DFT results

Within r²SCAN, apatite-type Ba10(PO4)6S is found to have a band center of the strongest IR absorption of 992 1/cm, an intensity of the strongest IR band of 7098 km/mol, a sum of IR intensities of 24842 km/mol and a highest infrared-active longitudinal optical mode frequency of 1082 1/cm. FeRuP [Pnma, orthorhombic] was studied in r²SCAN (remark: metallic, and in good metals electrons carry most of the heat), where its ratio of bulk modulus to shear modulus equals 2.03, its vl equals 6.35 km s⁻¹, its shear wave velocity equals 3.46 km s⁻¹, its Debye-averaged speed of sound equals 3.86 km s⁻¹, its Debye temperature (ΘD) equals 505 K and its minimal lattice thermal conductivity (k_min) equals 1.4 W/mK. Within r²SCAN, LaIr3Si2 [P6/mmm, hexagonal] is found to have a L* value of 82, a CIE a* of 1, a b* of 9 and a chroma (C*ab) of 9. Within HSE06, Cs2SnCl4I2 [I4/mmm, tetragonal] is found to have a calculated Eg of 2.34 eV. KTl4Np3O12 [Im-3m] was studied in r²SCAN, where its Fermi-level DOS including spin-orbit effects equals 0.72 per eV per atom. Within r²SCAN, CaCu4As2 [R-3m, rhombohedral] (shear strain of +6.75% between the [0001] and [1-100] directions) is found to have a lowest Γ-point phonon frequency excluding acoustic modes (imaginary reported as negative) of 60.31 1/cm. Within r²SCAN, Zr2Sb [P-62m, hexagonal] is found to have a hyperbolic bandwidth of 0.00 eV and an interband ε2 averaged over 800–2500 nm of 37. Electrons in MgS [R3m] was studied in r²SCAN+SOC, where its Seebeck coefficient (1e+18 cm⁻³ doping, 300 K) equals -330 μV/K, its Seebeck coefficient (1e+19 cm⁻³ doping, 300 K) equals -149 μV/K and its Seebeck coefficient (1e+20 cm⁻³ doping, 300 K) equals -39 μV/K. In the lab, TiS3 (P21/m) shows a band gap of 1.07 eV (optical absorption). Within HSE06, TiS3 [P21/m] is found to have a calculated direct gap Eg^dir of 1.10 eV. Within r²SCAN+U, SrLa3Ti4O12 [P1] is found to have a band-gap shift per unit pressure of -25.7 meV/GPa, a calculated V(dE_g/dV) of 4.26 eV, a calculated volume deformation potential of the minimum direct band gap of 3.44 eV, a relative change in magnetic moment per unit volumetric strain, (dM/M)/(dV/V) of 0.63 and an inverse volume compressibility of 166 GPa. Within r²SCAN, La3Ag4In4 [Immm, orthorhombic] is found to have an E_form of -0.42 eV per atom. In the lab, AuSe (C2/m) shows a volume of 23.02 Å³/atom (diffraction). Within rVV10, AuSe [C2/m, monoclinic] is found to have an average volume per atom of 24.3 Å^3/atom. C4H8Br2CdN8 [P21/c, monoclinic] was studied in r²SCAN+rVV10, where its G-modulus equals 9.0 GPa, its E-modulus equals 23.5 GPa, its Poisson ratio (ν) equals 0.31, its theoretical density equals 2.66 g/cm^3, its inverse volume compressibility equals 17.1 GPa and its universal anisotropy index A^U equals 3.2. Ta3NbO6 [P-1, triclinic] was studied in PBEsol, where its calculated Eg equals 0.40 eV. U2Ta6O19 [Cmcm] was studied in r²SCAN+U shifted to the HSE06 gap, where its a-axis refractive index at 589 nm equals 2.29, its index of refraction for b-polarized light (589 nm) equals 2.19 and its refractive index along the c axis at 589 nm equals 2.33. Within r²SCAN, Sc5Ge2 [C2/c] is found to have a G-modulus of 43 GPa. La2Mg3Pt2Al [Cm] was studied in r²SCAN, where its elastic modulus c11 equals 114 GPa, its elastic modulus c12 equals 51.5 GPa, its elastic modulus c13 equals 39.1 GPa, its elastic modulus c22 equals 109 GPa, its elastic modulus c23 equals 62.6 GPa and its elastic modulus c33 equals 94.4 GPa. C24H36N2NiO8 [P1, triclinic] was studied in HSE06, where its calculated Eg equals 4.97 eV. Y2Mg7 [R-3m] was studied in r²SCAN, where its magnetic moment equals 0.00 μ_B/atom. Within TASK, BaSrMg2P2H2 [P3m1, trigonal] (periodic 2/2 multilayer) is found to have a calculated Eg of 2.91 eV. Within r²SCAN, Rh2SnSb [Pmn21, orthorhombic] is found to have a ⟨q_Bader⟩(Rh) of -0.58 e, a ⟨q_Bader⟩(Sn) of 0.67 e and a ⟨q_Bader⟩(Sb) of 0.48 e. Within HSE06, fluorine replacing oxygen in melt-quenched amorphous Sr20Ti20O60 (at.%) (remark: this method failed its lab check; a learned potential made the glass; the carrier often lies away from the defect) is found to have a site-to-site spread (1σ) of the (0/-1) transition level above the valence band maximum of 0.17 eV and a site-to-site spread (1σ) of the (+1/-1) transition level above the valence band maximum of 0.08 eV. LaCu4Zn [F-43m] was studied in r²SCAN, where its ⟨q_Bader⟩(La) equals 1.36 e, its ⟨q_Bader⟩(Cu) equals -0.31 e and its ⟨q_Bader⟩(Zn) equals -0.10 e. Within r²SCAN, YSc4Hf [Amm2] is found to have a magnitude of the Y spin magnetic moment with spin-orbit coupling of 0.24 μB and a net spin magnetic moment including spin–orbit interaction of 1.66 μB per formula unit.